DFT results

crystal & symmetry & case & measured & functional & remark & result \\
\hline
tetragonal Zr-In compound ZrIn3 & I4/mmm, #139 & - & - & the RPA on formation and cohesion (on PBEsol's orbitals) & - & cohesive energy in the random-phase approximation 3.58 eV per atom \\
O'3-sodium nickel oxide & C2/m, #12 & j: 0.4, double counting: following, kelvin: 600 & - & PBEsol+DMFT at 600 K with J = 0.4 eV & - & magnetic-ion character at the poorer band edge in DMFT, set to 0 if gapless or if a wide band determines the gap 56 % \\
tetragonal Sr2AlHO3 & I4mm, #107 & - & - & r2SCAN & - & ε_s 11.2 \\
matlockite-type strontium fluorobromide & - & - & - & HSE06 & - & volume 22.2 A^3/atom \\
melilite-type Na2ZnV2O7 & - & - & - & r2SCAN & - & formation energy -2.35 eV per atom \\
hexagonal LiBH4 & P63mc & - & - & r2SCAN, static, by perturbation theory & - & maximum static SHG coefficient for parallel polarizations 0.11 pm/V; static Kurtz–Perry effective NLO coefficient d_KP 0.10 pm/V \\
indium nitride & - & +3% biaxial strain parallel to (0001) & - & r2SCAN & - & strain energy 21.05 meV atom⁻¹; ⟨σ_∥⟩ (tension positive) 7.049 GPa \\
monoclinic ordered Na0.5Li0.5GaTe2 & C2, #5 & - & - & r2SCAN+rVV10 & - & highest value of the Brillouin figure n⁷p²/(ρv) 468.2 10⁻⁹ m² s/kg; pressure coefficient of the mean refractive index 12.33 10⁻³ per GPa; maximum stress-optic constant C 125.8 per TPa; maximum M_2 (longitudinal acoustic mode) 28.69 10⁻¹⁵ s³/kg \\
Na2CdCl4 & Pbam & - & - & a fit to the RPA's screening (on r2SCAN's bands) & - & inverse screening length 1.26 Å⁻¹ \\
tetragonal Sr-Al compound SrAl4 & I4/mmm, #139 & - & - & PBEsol & - & electronic density of states near the Fermi level (within about 0.2 eV) 0.240 states/eV per atom; Voigt–Reuss–Hill shear modulus 23.34 GPa; Hill Young's modulus E_H 61.70 GPa; c11 78.57 GPa; c12 48.63 GPa; c13 35.78 GPa \\
HfO2: polar orthorhombic HfO2 with 2 O, 1 Zr and 2 H added, and 1 Hf removed, in charge state +2, structure f0a382 & - & - & - & PBEsol & - & energy difference ΔE with respect to the starting configuration -0.34 eV \\
NaI & Fm-3m & at 1.5 GPa & - & r2SCAN & - & hole effective mass (harmonic mean over directions) 0.764 mₑ \\
trigonal molybdenum trioxide & P31m, #157 & - & MoO3 (Pnma): volume = 12.69 Å³/atom (diffraction) & r2SCAN+rVV10 & - & volume 15.2 A^3/atom \\
orthorhombic silver aluminum germanide AgAlGe & Ama2, #40 & - & - & PBEsol & - & ρ 6.63 g/cc; electronic density of states at the Fermi level N(E_F) 0.37 per eV per atom \\
monoclinic lutetium copper telluride LuCuTe2 & P21/m, #11 & - & - & r2SCAN+rVV10 & - & ρ 7.76 g/cc; ΔE vs. competing phases 44 meV atom⁻¹; cohesive energy per atom 4.38 eV per atom \\
tetragonal ordered MgSn0.5Ge0.5P2 & I-4, #82 & - & - & r2SCAN, of the electrons alone & - & RI 2.877; optical anisotropy Δn 0.108 \\
RbCaI3 & R-3 & - & - & r2SCAN+rVV10 & - & net magnetization 0.00 μB/atom \\
orthorhombic Ga2AlSbAs2 & Imm2, #44 & (010) slab, 18.8 Å thin film & - & PBE & - & mean distance to the closest neighbouring atom 2.521 Å; film thickness measured between the outermost atomic centers 17.18 Å; closest atom–atom distance 2.487 Å \\
antiperovskite Sr3GeO & Pnma, #62 & - & - & r2SCAN+rVV10 & - & ρ 4.59 g/cc; ΔE vs. competing phases -22 meV atom⁻¹; cohesive energy per atom 4.19 eV per atom \\
Ba2MnSiO6 & P21 & - & - & r2SCAN+U & - & calculated minimum direct band gap 3.09 eV \\
rhombohedral tungsten molybdenum nitride WMoN & R3m, #160 & keeping the TaMoN lattice & - & PBEsol & without LO-TO splitting & highest optical phonon frequency at Γ 583 cm-1 \\
trigonal V-Al compound V5Al & P-3m1, #164 & - & - & LDA & - & attenuation length at a wavelength of 30.4 nm from time-dependent DFT 20.7 nm; attenuation length at a wavelength of 58.4 nm from time-dependent DFT 14.3 nm; 30.4 nm reflectivity calculated with time-dependent DFT 0.58 %; 58.4 nm reflectivity calculated with time-dependent DFT 12.7 % \\
hexagonal diamond silicon & P63/mmc, #194 & under uniaxial strain of +1% in the [11-20] direction & unstrained Si (Fd-3m): volume = 20.02 Å³/atom (diffraction) & PBEsol & - & volume 20.1 A^3/atom \\
Na2B2O3(OH)2 & P2/c & - & - & HSE06 & - & volume 10.0 A^3/atom \\
RuSe2 & Pa-3 & at 4.5 GPa & - & PET-OMAD-S (machine-learned potential) & - & bulk modulus B_0 168 GPa \\
trigonal ordered In0.5Al0.5P & P3m1, #156 & -0.8% biaxial strain parallel to (0001) & In0.5Al0.5P (zincblende random alloy, F-43m): smallest direct gap = 2.6 eV (film, low-temperature optical absorption) & HSE06@PBE & - & calculated smallest direct gap 2.418 eV \\
hexagonal Gd-Ga-Al compound GdGaAl & P-6m2, #187 & - & - & r2SCAN & - & net magnetization 0.00 μB/atom \\
hexagonal Hf-Co-Bi compound Hf6CoBi2 & P-62m, #189 & - & - & PET-OMAD, quasi-harmonic to first order (on a structure that the potential relaxed and DFT didn't) & - & MLIP-predicted CLTE at T = 300 K, averaged over the three axes 4.5 ppm/°C; axial thermal expansivity along a at T = 300 K using a machine-learned force field -9.7 ppm/°C; MLIP-predicted axial thermal expansion coefficient α_b at 300 K -9.7 ppm/°C; α_c (300 K, MLIP) 32.9 ppm/°C \\
cubic Zr-Pd compound ZrPd3 & Pm-3m, #221 & - & - & r2SCAN & - & ρ 10.65 g/cc; ΔE vs. competing phases 27 meV atom⁻¹; cohesive energy per atom 5.31 eV per atom; electronic density of states at the Fermi level N(E_F) 0.25 per eV per atom \\
cubic SbAl3As4 & P-43m, #215 & - & - & HSE06+D3(BJ) & - & calculated band gap 0.00 eV \\
YRhIrSi2 & P4/nmm & - & - & r2SCAN & - & ρ 8.84 g/cc; ΔE vs. competing phases 39 meV atom⁻¹; cohesive energy per atom 6.36 eV per atom; electronic density of states at the Fermi level N(E_F) 0.49 per eV per atom \\
orthorhombic niobium pentoxide & Pmmn, #59 & - & Nb2O5 (B, C2/c): refractive index = 2.64 (at 632.8 nm) & PBEsol & - & lowest zone-center optical phonon frequency (negative if imaginary) 37.67 cm-1; ε_∞ (isotropic average) 5.331; orientationally averaged refractive index in the long-wavelength limit 2.309 \\